According to r²SCAN, Li2TlAgCl6 (R3) has a thallium 6s occupation number per atom of 1.1, an occupied Tl 6s band center relative to the valence band maximum of -6.38 eV, a thallium 6p occupation number per atom of 1.3, a silver 4d occupation number per atom of 9.9, an occupied Ag 4d band center relative to the valence band maximum of -1.51 eV and a chlorine 3p occupation number per atom of 5.5.
According to r²SCAN, the (10-14) face of Zr2NiAs2 (P63/mmc) (spin-unpolarized) has a work function Φ of 4.00 eV.
According to r2SCAN+rVV10, cubic double perovskite caesium silver indium bromide has an average atomic basin volume of cesium from Bader analysis of 38.6 Å3, an average atomic basin volume of silver from Bader analysis of 18.9 Å3, an average atomic basin volume of indium from Bader analysis of 15.2 Å3 and an average atomic basin volume of bromine from Bader analysis of 36.3 Å3.
At the r²SCAN level, FeNi5Al4 (P4/mmm) shows a resistivity × MFP, worst axis of 11.6 ×10⁻¹⁶ Ω m² and a current spin polarization of 26 %.
According to linear response in r2SCAN, Pr2GaAl2Ge (Pmm2) has a λ of 0.39.
At the r2SCAN+rVV10 with HSE06 band edges level, P-3m1 Ge2Sb2Te5(0001) on I4/mcm SrS2(100) shows a VBM of Ge2Sb2Te5 relative to SrS2 of 0.352 eV and a CBM of Ge2Sb2Te5 relative to SrS2 of -1.69 eV.
At the PET-OMat-S (machine-learned potential) level, K2Na2Zn3CdBi2Sb2 (Cm) shows a Hill shear modulus of 13.65 GPa, an isotropic Young's modulus in the Voigt–Reuss–Hill (VRH) scheme of 34.00 GPa, a maximum zone-centre phonon frequency ω_max of the modelled cell of 183.6 1/cm, a formation energy referenced to the P3m1 phases of KNaCd2BiSb and KNaZn2BiSb of 6.628 meV per atom, a ν_VRH of 0.245 and a longitudinal wave velocity of the polycrystalline aggregate of 2.870 km s⁻¹.
At the r²SCAN level, Sr3ZrTi2O9 (P-3m1) (remark: has imaginary modes) shows a lowest phonon frequency ω_min (imaginary shown as negative) of -120 1/cm and a max. phonon frequency of 857 1/cm.
According to SCAN, LiTiPdTl (F-43m) has a directional harmonic mean hole mass ⟨1/m_h*⟩⁻¹ of 0.830 m0.
At the PET-MAD, on structures that it relaxed and DFT didn't level, the (311) face of CoGa2 (Fddd) (remark: on (311), nearest to Co) shows a MLIP activation barrier E_a for dissociation of adsorbed H2 at MLIP-optimized geometries of 0.03 eV, an energy of the H2 dissociation transition state, optimised and evaluated with a machine-learned interatomic potential of -0.31 eV and a H2 dissociation final-state energy E_FS (adjacent fragments, ML potential energies and geometries) of -0.33 eV.
According to HSE, a sulfur atom occupying a phosphorus lattice site in trimagnesium diphosphide (Mg3P2) (Ia-3) (24d site (0.27, 0, 0.25)) has a (+1/0) charge transition level above the VBM of 2.20 eV and a donor ionization energy (+1/0) of 0.04 eV.
At the r2SCAN+rVV10 level, a free-standing 2D crystal of Co2AsTe2 (P63/mmc) (1-layer) shows a heat of formation of -0.12 eV per atom.
According to r²SCAN, YNi2Sn3 (I4/mmm) has a real part of the dielectric function at 633 nm of 1.8 and an optical dielectric constant (imaginary part, 633 nm) of 19.
At the r²SCAN level, a hafnium–silicon defect pair (Hf_Zr–Si_Zr) in m-zirconium oxide shows a pairing energy (isolated defects minus complex) for Hf_Zr^0 + Si_Zr^+1 -> (Hf_Zr-Si_Zr)^+1 of 0.02 eV, a pairing energy (isolated defects minus complex) for Hf_Zr^0 + Si_Zr^0 -> (Hf_Zr-Si_Zr)^0 of 0.02 eV and a pairing energy (isolated defects minus complex) for Hf_Zr^0 + Si_Zr^-1 -> (Hf_Zr-Si_Zr)^-1 of 0.02 eV.
At the r2SCAN+rVV10 level, non-crystalline Si0.72C0.28 (ρ = 2.301 g/cm³) (remark: a learned potential made the glass) shows a constant-volume specific heat (harmonic approximation, 500 K) of 0.921 J g⁻¹ K⁻¹ and a constant-volume specific heat (harmonic approximation, 600 K) of 0.958 J g⁻¹ K⁻¹.
According to r²SCAN, La3Cu2Zn4 (C2/m) has an average volume per atom of 21.8 Å^3/atom.
According to r2SCAN with HSE06 band edges, an indium vacancy defect in InAlP2 (I-42d) (remark: further charges may be stable) has a N_unpaired (q = +3) of 0.00, a N_unpaired (q = +1) of 0.00, a N_unpaired (q = -1) of 2, a N_unpaired (q = -2) of 1 and a N_unpaired (q = -3) of 0.00.
According to G0W0 with spin-orbit coupling, AgTaS3 (Cc) has a calculated band-gap energy of 1.50 eV.
According to GGA-PBEsol, KSO4 (P-1) has an average volume per atom of 15.7 Å^3/atom. Experimentally, KSO4 (P-1) has a volume of 14.60 Å³/atom (diffraction).
According to HSE06+SOC, hole-type charge carriers in Sr2Ca2P2O (I4/mmm) has a S at carrier concentration 1e+18 cm⁻³ and T = 300 K of 555 μV K⁻¹, a S at carrier concentration 1e+19 cm⁻³ and T = 300 K of 360 μV K⁻¹, a S at carrier concentration 1e+20 cm⁻³ and T = 300 K of 184 μV K⁻¹ and a S at carrier concentration 1e+21 cm⁻³ and T = 300 K of 53 μV K⁻¹.
According to r²SCAN, Rb4TiO4 (P-1) has an average atomic basin volume of rubidium from Bader analysis of 26.3 Å3, an average atomic basin volume of titanium from Bader analysis of 8.7 Å3 and an average atomic basin volume of oxygen from Bader analysis of 19.4 Å3.
At the PET-OMat-S+D3(BJ) (machine-learned potential) level, Ga3AlPAs3 (P3m1) (-2% biaxial strain parallel to (0001)) shows a lowest zone-center optical phonon frequency (negative if imaginary) of 45.10 1/cm.
At the r²SCAN level, Zn2InAl (R-3m) shows a mean net atomic charge of Zn from Bader analysis of -0.42 e, a mean net atomic charge of In from Bader analysis of 0.02 e and a mean net atomic charge of Al from Bader analysis of 0.82 e.
According to HSE, Sr3In(BO3)3 (R-3) has a calculated band-gap energy of 5.63 eV.
At the r²SCAN level, Zr4AlGe7 (I-4m2) shows a B_0 of 118 GPa.
According to r2SCAN+rVV10, C7H8KNO3 (P21/c) has a mean net atomic charge of K from Bader analysis of 0.88 e, a mean net atomic charge of C from Bader analysis of 0.27 e, a mean net atomic charge of O from Bader analysis of -1.29 e, a mean net atomic charge of N from Bader analysis of -1.25 e and a mean net atomic charge of H from Bader analysis of 0.29 e.
At the GGA-PBEsol level, SrCd3Ga (I4mm) (remark: without LO-TO splitting) shows a highest optical phonon frequency at Γ of 184 1/cm.
At the r2SCAN+rVV10 level, tricalcium diphosphide (Ca3P2) (Ia-3) (evaluated at temperature T = 300 K) shows a phonon frequency below which 50% of the heat is carried of 47 1/cm and a phonon frequency below which 90% of the heat is carried of 133 1/cm.
According to r2SCAN and r2SCAN+rVV10, CdSe (R3m) has a maximum Pockels coefficient r_max of 4.20 pm/V, a (n³r)_max of 68.7 pm/V and a highest n³r normalized by the relative permittivity in the field direction of 6.94 pm/V.
At the HSE level, N on O's site in LiGeBO4 (I-4) shows a (+3/+2) charge transition level above the VBM of 0.34 eV, a (+3/+2) charge transition level below the CBM of 6.44 eV, a (+2/+1) charge transition level above the VBM of 0.83 eV, a (+2/+1) charge transition level below the CBM of 5.96 eV, a (+1/0) charge transition level above the VBM of 1.54 eV and a donor ionization energy (+1/0) of 5.24 eV.
At the GGA-PBEsol level, Zn3Se2Te (P3m1) (remark: without LO-TO splitting) shows a highest optical phonon frequency at Γ of 237 1/cm.
According to r2SCAN+rVV10, C13H9CoNO5 (C2/c) has a mean net atomic charge of N from Bader analysis of -0.75 e, a mean net atomic charge of H from Bader analysis of 0.09 e, a mean net atomic charge of Co from Bader analysis of 1.49 e, a mean net atomic charge of C from Bader analysis of 0.32 e and a mean net atomic charge of O from Bader analysis of -1.15 e.